wolframite-type GaTaO4, Ti_Ta defect, in the growth environment that most promotes this defect / r²SCAN with HSE06 band edges (remark: further charges may be stable) / formation energy at the VBM for charge state +1 1.10 eV / formation energy at the VBM for charge state 0 1.80 eV / formation energy at the VBM for charge state -1 2.95 eV / formation energy at the VBM for charge state -2 7.94 eV
YCu2Sn2 [P4/nmm] / rMS-RPBEl / average DOS within approximately ±0.2 eV of the Fermi level 0.312 states/eV per atom
K2NiF4-type Rb2ZnF4 / GLLB-SC / direction-averaged hole mass mh (harmonic mean) 1.504 m₀
MgTa2N4 [Cmcm] / HSE06 / optical dielectric constant 9.20 / refractive index n 3.03 / birefringence 0.434 / below-bandgap Fresnel reflectance 0.254 / optical polarizability 13.6 Å³ per formula unit
In0.6875Ga0.3125As/Al0.3125Ga0.6875P0.375Sb0.625 on InP(001) / HSE06+SOC / valence-band edge of In0.6875Ga0.3125As above that of Al0.3125Ga0.6875P0.375Sb0.625 -0.197 eV / calculated band gap Eg of Al0.3125Ga0.6875P0.375Sb0.625 1.241 eV
MgO [Ibam] / r²SCAN / specific heat cv at 298 K 0.897 kJ/(kg K)
CaPtGe [P63/mmc] / MACE-MPA-0 (machine-learned potential) / heat of formation -0.87 eV per atom
monoclinic ZnWO4 / G0W0 with the Bethe-Salpeter equation (from r²SCAN) / calculated G0W0+BSE optical gap 4.13 eV / lowest zero-momentum exciton energy EX (G0W0/BSE) 4.13 eV / calculated exciton binding energy included in the optical gap 0.46 eV
ordered In0.75Al0.25N [P3m1], Zn_In defect (site 1 of 6), 1/18 substitution / PBEsol / ΔE_sub 1.04 eV
YCo2Cu [R3m] / r²SCAN+SOC / magnetocrystalline anisotropy constant -1.22 MJ/m³ / magnetocrystalline anisotropy (MCA) -0.25 meV per magnetic atom / spin magnetization 0.47 T
Ba4BiSbO [Cmcm] / r²SCAN+rVV10 / splitting of the top two valence bands 0.00 eV
Sr4SiGeO8 [F222], strained +2.25% in shear between [100] and [001] / LDA / calculated energy gap 3.50 eV
V5Si3B [P63/mcm] / r²SCAN / C11 424 GPa / C12 125 GPa / C13 114 GPa / C33 409 GPa / C44 163 GPa
La3Sb2Te [Immm] / r²SCAN+rVV10 / imaginary dielectric function ε2 (interband only) at 0.5 eV 0.49 / imaginary dielectric function ε2 (interband only) at 0.75 eV 0.15 / imaginary dielectric function ε2 (interband only) at 1 eV 0.10 / imaginary dielectric function ε2 (interband only) at 1.25 eV 0.11 / imaginary dielectric function ε2 (interband only) at 1.5 eV 2.3 / imaginary dielectric function ε2 (interband only) at 2 eV 7.4
CaAu4Bi2 [R-3m] / SOGGA / heat of formation -0.16 eV per atom
TaMn3Ni12 [P4/mmm] / r²SCAN / rigidity modulus 99.6 GPa / Young's modulus 255 GPa / Poisson coefficient 0.28 / volumetric mass density 9.55 g/cm³ / bulk modulus B 196 GPa / universal anisotropy index (5G_V/GR + KV/KR − 6) 0.81
ZrVAl [Imma] / r²SCAN / Zr 4d orbital occupancy per atom 3.0 / band center ε_4d − EF of occupied Zr states -1.59 eV / V 3d orbital occupancy per atom 3.9 / band center ε_3d − EF of occupied V states -1.37 eV / Al 3p orbital occupancy per atom 2.5 / band center ε_3p − EF of occupied Al states -2.60 eV
Ag5Mn2F12 [C2/m] / r²SCAN+U / average on-site plus induced spin moment μs per Mn 4 μB
Fe3Co4Al [P4/mmm], Ru_Co defect, 1/16 substitution / SOGGA (remark: doubtful: it includes the strain energy of another functional's geometry) / ΔE_sub 0.52 eV
Sc2OSe2 [Ibam] / r²SCAN shifted to the HSE06 gap / calculated absorption onset relative to the band gap 1.32 eV / absorption threshold for vertical transitions at α = 10 μm⁻¹ 2.71 eV / 589 nm absorption coefficient due to k-conserving transitions 7.2 per μm / ideal solar cell efficiency for a 0.5 μm thick absorber with direct absorption only 4.3 %
scheelite LuVO4, (110) biaxial strain, ε∥ = +2.4%, ε⊥ = 0 / r²SCAN-L / calculated energy gap 2.52 eV; vs expt.: unstrained LuVO4 (I41/amd): band gap 3.79 eV (normal-incidence reflectance maximum)
Sr2OTe [P4/nmm] / PBEsol (remark: without LO-TO splitting) / highest optical phonon frequency at Γ 397 cm-1
BaSrPt2Ge6 [Amm2] / PET-OMAD-S (machine-learned potential) / bulk modulus B 81 GPa
La2Cu2Al [P4/mbm] / r²SCAN / Al 3p orbital occupancy per atom 2.2 / band center ε_3p − EF of occupied Al states -1.56 eV